Computed values

[r²SCAN] AlGa4NP4 [R3m], on the lattice of AlGa4NAs4: calculated band gap = 0.31 eV
[r²SCAN] (1 1 0) Cr2Zr surface [I4_1/amd], outermost layer a half-occupied layer of Cr, subsurface Zr: outer atoms move out from slab middle (Cr) = -0.02 Å
[r²SCAN] P2S3TeY6 [C2/m]: interband ε2 (0.5 eV) = 67, interband ε2 (0.75 eV) = 32, interband ε2 (1 eV) = 12, interband ε2 (1.25 eV) = 5.9, interband ε2 (1.5 eV) = 4.5, interband ε2 (2 eV) = 2.7
[r²SCAN] WSi2 [Pnma]: formation energy = -0.31 eV/atom [expt.: WSi2 (I4/mmm): formation enthalpy = -22.4 kcal/mol, or -0.324 eV/atom (298 K)]
[r2SCAN+D3(BJ)-ATM] La4Te7 [Cmm2], neutral Te vacancy (5-fold site), 33-atom cell: density of states within about 0.4 eV of the Fermi level = 0.275 states/eV per atom
[r²SCAN] Cd4STe4Zn [R3m]: calculated band gap = 0.77 eV
[PET-MAD-S 1.6 (machine-learned potential)] CuScSi [P6_3/mmc] (remark: without LO-TO splitting): highest zone-center phonon = 361 cm-1
[rVV10] LuScTe3 [Cmc2_1] (remark: without LO-TO splitting): highest zone-center phonon = 221 cm-1
[r2SCAN+U] CdLiNp2O8 [Cmm2]: largest spin moment within a sphere = 0.90 μB
[r2SCAN shifted to the HSE06 gap] YBi2InO6 [P21/c]: refractive index at long wavelengths = 2.27, electronic permittivity = 5.15, refractive index at 589 nm = 2.35, birefringence at long wavelengths = 0.055, birefringence at 589 nm = 0.059, Abbe number = 21
[r²SCAN] (1 1 0) C2Ca surface [I4/mmm], outermost layer C2Ca, subsurface C2Ca, from the bulk band edges: surface electron affinity = 3.53 eV
[r2SCAN+U] F6FrMnZn [Imma]: Neel temperature = 25 K, mean field temperature = 94 K, Curie Weiss temperature = -88 K, magnon bandwidth = 13 meV, fastest magnon speed = 6.8 km/s, slowest magnon speed = 1.3 km/s
[r²SCAN] Ca2O7P2 [C2/m]: electron Frohlich coupling = 2.65, electron polaron binding = 184 meV, electron polaron mass = 0.92 m_e, hole Frohlich coupling = 6.24, mean longitudinal polar phonon = 67 meV
[r2SCAN with HSE06 band edges] Cu2HfSTe2 [C2/m], Cu-on-Hf antisite, in the growth that favours it most (remark: further charges may be stable): formation energy with Fermi level at valence band top (charge 0) = 1.65 eV, formation energy with Fermi level at valence band top (charge -1) = 1.66 eV, formation energy with Fermi level at valence band top (charge -2) = 1.82 eV, formation energy with Fermi level at valence band top (charge -3) = 2.51 eV
[r²SCAN] RhPd3B2 [C2/m]: interband ε2 (0.5 eV) = 36, interband ε2 (0.75 eV) = 27, interband ε2 (1 eV) = 28, interband ε2 (1.25 eV) = 36, interband ε2 (1.5 eV) = 21, interband ε2 (2 eV) = 17
[HSE] Be3C4Mg2W [P-3m1]: magnetic moment = 0.00 μB/atom
[r²SCAN] CuInS2 [R3m] (remark: has imaginary modes): most imaginary phonon frequency = -10 cm-1, highest phonon frequency = 342 cm-1, highest longitudinal phonon frequency at gamma = 338 cm-1
[r2SCAN with HSE06 band edges] BaLa2PtO5 [P4/mbm], interstitial H, in the growth that favours it most: formation energy with Fermi level in mid gap = 1.44 eV
[r2SCAN+rVV10] C18H14FNO3S [P-1]: electron density of states mass = 5.6 m_e, effective density of conduction states at 300 K = 3.3e+20 per cm³, distance to the next conduction band = 0.26 eV, hole mass = 17 m_e, hole density of states mass = 8.0 m_e, effective density of valence states at 300 K = 5.7e+20 per cm³
[r2SCAN+D3(BJ)] Mn2NbS6 [C2/m], two-dimensional (2D) nanosheet, 1 layer: density of states within about 0.2 eV of the Fermi level = 0.312 states/eV per atom, spin polarisation near the Fermi level = -68.96 %, largest spin moment on one atom = 2.876 μB
[HSE] F6K2Pd [P-3m1]: electronic permittivity = 2.38, refractive index = 1.54, birefringence = 0.047, reflectance below the gap = 0.046, electronic polarisability = 9.81 Å³ per formula unit
[HSE] (0 1 0) La4N2S3 surface [Pnnm], outermost layer S, subsurface La, from the bulk band edges: surface ionization energy = 4.93 eV
[PET-OMat-S (machine-learned potential)] EuAg2Si2 [I4/mmm], -0.8% biaxial strain in the (110) plane: volume = 19.5 Å³/atom [expt.: unstrained EuAg2Si2 (I4/mmm): volume = 19.48 Å³/atom (diffraction)]
[r2SCAN+rVV10] tetragonal LaOF(001)/cubic TaC(100) stack (remark: an idealized interface; this method failed its lab check): inverse interface capacitance with relaxed ions = 0.7 m²/F, added equivalent oxide thickness with relaxed ions = 0.3 Å
[r²SCAN] F7GeIn [P2_1], at 300 K: lattice thermal conductivity (a) = 1.8 W/(m K), lattice thermal conductivity (b) = 2.9 W/(m K), lattice thermal conductivity (c) = 1.5 W/(m K)
[r²SCAN] CHfTi2 [Cmmm]: unscreened plasma energy of free electrons = 3.82 eV, least unscreened plasma energy over polarisations = 3.10 eV, lowest plasmon = 17.51 eV, plasmonic quality −ε1/ε2 at 633 nm = 0.13, sunlight absorbed by an opaque piece = 47 %, daylight through a 10 nm film = 30 %
[r2SCAN+rVV10 with HSE06 band edges] InSiSe3 [C2/m], Br on Se's site, site 4i at 0.31 0 0.39, in the growth that favours it most: formation energy with Fermi level at valence band top (charge +1) = 0.09 eV, formation energy with Fermi level at valence band top (charge -1) = 2.02 eV
[r2SCAN+rVV10] BrH2Y [P-3m1], at 600 K: lattice thermal conductivity within one 100 nm grain (a) = 4.6 W/(m K), lattice thermal conductivity within one 100 nm grain (b) = 4.6 W/(m K), lattice thermal conductivity within one 100 nm grain (c) = 0.54 W/(m K)
[r2SCAN+U] HfO6ScV2 [P1]: elastic constant (C44) = 97.6 GPa, elastic constant (C55) = 93.5 GPa, elastic constant (C66) = 76.6 GPa, elastic constant (C14) = -4.4 GPa, elastic constant (C15) = 0.2 GPa, elastic constant (C16) = -4.1 GPa
[r²SCAN] Al2GeO5 [Pnnm]: electrons per atom (filled shells, Al 3p) = 0.7, band centre from the valence band top (filled shells, Al 3p) = -3.78 eV, electrons per atom (filled shells, Ge 4s) = 0.5, band centre from the valence band top (filled shells, Ge 4s) = -7.57 eV, electrons per atom (filled shells, Ge 4p) = 1.0, band centre from the valence band top (filled shells, Ge 4p) = -4.51 eV
[r²SCAN] BiO6RhSb [P-31c]: formation energy = -1.26 eV/atom
[r²SCAN] As3La2Ni4Sb [P-4m2]: states at Fermi level with spin-orbit coupling = 0.44 per eV per atom